DFT results

[r2SCAN+rVV10] Si2O3(OH)2·2H2O [Pna21]: volume per atom = 11.7 A^3/atom
[DFT (PBEsol)] rock-salt BaSe, ε_biax = +2% in the (001) plane: volume per atom = 36.5 A^3/atom [measured: unstrained BaSe (Fm-3m): volume = 35.94 Å³/atom (diffraction)]
[PET-MAD-S 1.6 (machine-learned potential)] cubic Ag2S (silver sulfide) [Pn-3m]: volume per atom = 26.6 A^3/atom [measured: Ag2S (P21/c): volume = 17.97 Å³/atom (diffraction)]
[PBE+D3(BJ)] Janus SnSSe [P3m1], ε_biax = +2% in the (0001) plane: volume per atom = 24.4 A^3/atom
[DFT (PBEsol)] cubic Sr4Te3O [Pm-3m]: volume per atom = 32.6 A^3/atom
[DFT (r2SCAN)] hexagonal intermetallic LiGdIn [P6_3/mmc]: volume per atom = 24.4 A^3/atom
[Stillinger-Weber (force field)] Zn2STe [P3m1], -2% biaxial strain in the (0001) plane: volume per atom = 23.8 A^3/atom
[r2SCAN+rVV10] tetragonal intermetallic LaPd2Pt [P4/mmm]: volume per atom = 18.3 A^3/atom